Compound & Space group & Method & Remark & Result & experimental value \\
\hline
Mn2FeSn3 & Cmmm & r2SCAN & metallic, and in good metals electrons carry most of the heat & Debye temperature 312 K; minimum lattice thermal conductivity 0.70 W/(m K) & - \\
Y2Fe14B & P42/mnm & r2SCANh & perhaps far from converged in the k-mesh & Debye temperature 443 K & Debye temperature 429 K (298 K) \\
hexagonal ReB2 & P63/mmc & r2SCAN0 & - & Debye temperature 776 K & Debye temperature 731 K (hexagonal ReB2 type, 295 K, from elastic constants, resonant ultrasound spectroscopy) \\